Computed values

strontium metagermanate (SrGeO3) (P-1) | r2SCAN | elastic constant C24 -13.9 GPa | elastic constant C25 -0.2 GPa | elastic constant C26 -3.0 GPa | elastic constant C34 -1.5 GPa | elastic constant C35 2.2 GPa | elastic constant C36 0.5 GPa
RuTe2 (Pa-3), at 2 GPa | r2SCAN (remark: without LO-TO splitting) | ω_max(Γ) 236 cm^-1; vs observed: RuTe2 (Pa-3) at ambient pressure: highest zone-centre phonon = 247 cm⁻¹ (single crystal, 80 K, far-infrared reflectance peak)
CuPdCl6 (copper palladium chloride) (C2/m) | r²SCAN+rVV10 | in-plane m_e* 4.0 m_e | density-of-states mass of conduction electrons 12 m_e | CB effective density of states at 300 K 1.1e+21 cm⁻³ | energy distance to the next-lowest conduction band with the same spin orientation 0.00 eV | valence-band hole effective mass 1.7 m_e | in-plane effective mass of holes 1.1 m_e
Ra4Nb6O13 (radium niobium oxide) (P4) | r2SCAN | cell volume per atom 16.4 Å³/atom
yttrium dodecaboride (YB12) (Fm-3m) | r2SCAN | bulk modulus 223 GPa
AsTaO4 (Cm) | HSE06 | calculated band gap E_g 3.77 eV
intermetallic ZrCo2Ga3 (P6/mmm) | r²SCAN + SOC | MAE per unit volume 0.12 MJ/m³ | magnetic anisotropy energy (MAE) 0.032 meV per magnetic atom
diindium selenide (In2Se) (C2/m) | r²SCAN+rVV10 | elastic constant C11 68.9 GPa | elastic constant C12 9.6 GPa | elastic constant C13 19.0 GPa | elastic constant C22 62.2 GPa | elastic constant C23 36.7 GPa | elastic constant C33 60.8 GPa
paraelectric barium monoaluminate, -2.4% (0001) biaxial strain | HSE06 | calculated band gap E_g 5.81 eV; vs observed: BaAl2O4 (P63): optical gap = 6.5 eV (roughly, at 10 K, by ultraviolet excitation spectroscopy, on a powder)
BaTb2NiO5 (barium terbium nickel oxide) (Immm) | r²SCAN+U | E_f -3.14 eV per atom
rock-salt lead(II) telluride, point defect La_{Pb}, at the allowed chemical potentials that minimize its formation energy | r²SCAN+rVV10 with HSE06 band edges | formation energy (E_F = E_g/2) -0.16 eV
SrCaSi (strontium calcium silicide) (P42/mmc) | r2SCAN | wavenumber of the lowest-lying optical phonon at the Brillouin zone centre (negative if imaginary) 55.83 cm^-1
digallium tritelluride (Ga2Te3) (Imm2), valence-band holes | HSE06 + SOC | thermoelectric power (TEP) at 900 K with doping of 1e+18 per cubic centimetre 368 uV/K | thermoelectric power (TEP) at 900 K with doping of 1e+19 per cubic centimetre 434 uV/K | thermoelectric power (TEP) at 900 K with doping of 1e+20 per cubic centimetre 242 uV/K | thermoelectric power (TEP) at 900 K with doping of 1e+21 per cubic centimetre 69 uV/K
LiZnAsS4 (I-4) | r2SCAN | closest As–S contact distance 2.18 Å | closest Zn–S contact distance 2.33 Å | closest Li–S contact distance 2.44 Å
CaCuP2O7 (P21/c) | r2SCAN | rate of change of the top mode's frequency with pressure 5.6 cm-1/GPa | Grüneisen parameter γ_i of the highest-wavenumber mode 0.34 | lowest Grüneisen parameter among modes from 50 cm-1 upward -0.5 | bulk modulus B 72 GPa
La4Si2O7Se3 (I41/amd), F on O's site, site 32i at 0.12 0.11 0.04, in the growth that favours it most | r²SCAN with HSE06 band edges | formation energy (E_F = E_g/2) 1.06 eV
Ni2AuInSb (P3m1) | PBEsol+DMFT | largest local d moment surviving at long times in the paramagnet 0.070 μB | maximum instantaneous local moment of a d shell 0.958 μB
AgCuCdSiSe4 (I-4), +3.6% uniaxial strain along [110], other dimensions held | PBEsol (remark: without LO-TO splitting) | ω_max(Γ) 376 cm^-1
Mg3NiO4 (magnesium nickel oxide) (P4/mmm), temperature: 300, grain: 20 | Boltzmann equation in r²SCAN+U | r2SCAN+U BTE mode-averaged phonon linewidth normalized by frequency at 300 K 0.89 % | κ_C/(κ_P + κ_C) at T = 300 K (r2SCAN+U phonon BTE) 1.34 %
Na2Ti2Sb2O (I4/mmm) | r2SCAN | E_f -1.25 eV per atom
Sr2LaIrO6 (strontium lanthanum iridium oxide) (P21/c) | r2SCAN | electronic density of states N(E_F) with SO coupling 0.19 per eV per atom
intermetallic CaScNi2Ga (Imm2) | r2SCAN | closest Ni–Ga contact distance 2.43 Å | closest Ca–Ni contact distance 2.79 Å | closest Sc–Ni contact distance 2.80 Å
Ti2HfMoC4 (titanium hafnium molybdenum carbide) (C2/m), +0.75% (001) biaxial strain | r2SCAN | calculated band gap E_g 0.00 eV
VB4 (vanadium boride) (Immm) | r2SCAN | calculated band gap E_g 0.00 eV
CaPd6Al12 (R-3m) | r2SCAN | maximum ρλ over the transport axes 47.1 ×10⁻¹⁶ Ω m²
intermetallic Ca3Zn2Ga9 (Immm) | r2SCAN | maximum ρλ over the transport axes 18.3 ×10⁻¹⁶ Ω m²
FeVSe4 (iron vanadium selenide) (Cm) | HSE06 | calculated band gap E_g 0.00 eV
intermetallic Y2Au4InAl3 (P-4m2) | r2SCAN | elastic constant C11 145 GPa | elastic constant C12 73.5 GPa | elastic constant C13 97.2 GPa | elastic constant C33 145 GPa | elastic constant C44 37.5 GPa | elastic constant C66 33.1 GPa
trigonal GST-225, (01-11) facet, terminated by a half-occupied layer of Te, with Te and Sb beneath | r²SCAN+rVV10 | change in distance of the outermost Te atoms from the slab midplane on relaxation 0.07 Å
intermetallic V6CoNi (Pm-3) | r2SCAN | elastic constant C11 416 GPa | elastic constant C12 125 GPa | elastic constant C44 90.8 GPa
MgGe(BO3)2 (R-3) | HSE06 | calculated band gap E_g 6.56 eV
Ta4BSe5 (C2/m) | r2SCAN | electronic density of states N(E_F) with SO coupling 0.21 per eV per atom